First-principles data

## Sr2Ca3In2N3 (Cmmm), wavelength: 1064, thickness: 10
r2SCAN+rVV10 results
yellowness b*: -1
chroma C*: 1
share of sunlight that a flat surface absorbs: 57 %
transmittance of daylight through a film 10 nm thick: 51 %
width of the hyperbolic range of photon energy: 0.20 eV
contrast of the reflectance between polarisations at 1064 nm: 43 points

## AlCu (P6₃/mmc, hexagonal)
PW91 results
density of states within about 0.2 eV of the Fermi level: 0.404 states/eV per atom
mean Fermi velocity: 10.12 10⁵ m/s

## AgFe₃Se₅ (Pc, monoclinic)
r²SCAN results
net moment: 0.00 μB/atom

## cubic zinc monosulfide, under 2.5 GPa
PBEsol results
remark: doubtful
mean linear thermal expansion coefficient at 300 K: 4.899 10⁻⁶/K
lab value: ZnS (zincblende, F-43m) at ambient pressure: linear thermal expansion coefficient 6.2 10⁻⁶/K (300 K)

## NaCaScF₆ (P3, trigonal)
r²SCAN results
density: 3.67 g/cm³
cohesive energy: 5.34 eV/atom

## Rb₂LiBiBr₆ (Fm-3m, cubic)
r2SCAN+rVV10 results
calculated band gap: 3.32 eV

## Li₃Ti₂GeB₃O₁₂ (I-4, tetragonal)
r²SCAN results
volume: 10.5 Å³/atom

## Sr3PbS4 (I4/mmm)
r²SCAN results
electronic permittivity by r2SCAN: 6.00

## CsNbI6 (F-43m)
r²SCAN results
peak power factor with electrons at 600 K for 10 fs along the best axis: 29.2 μW/(cm K²)
peak power factor with holes at 600 K for 10 fs along the best axis: 38.5 μW/(cm K²)
conductivity mass with 10²¹ electrons per cm³ at 600 K: 1.89 mₑ
conductivity mass with 10²¹ holes per cm³ at 600 K: 1.46 mₑ
complexity factor with 10²¹ electrons per cm³ at 600 K: 1.5

## BaCd (Pm-3m, cubic)
PBEsol results
density of states within about 0.2 eV of the Fermi level: 0.707 states/eV per atom
mean Fermi velocity: 6.327 10⁵ m/s
Drude plasma energy (mean over directions): 4.680 eV
resistivity times mean free path, ρλ (mean over directions): 15.12 10⁻¹⁶ Ω m²

## B19 WIr
LDA results
volume: 14.4 Å³/atom
lab value: volume 14.78 Å³/atom (diffraction)

## K₂CdPb (Cmcm, orthorhombic)
r2SCAN+rVV10 results
shear modulus: 9 GPa
Young's modulus: 22 GPa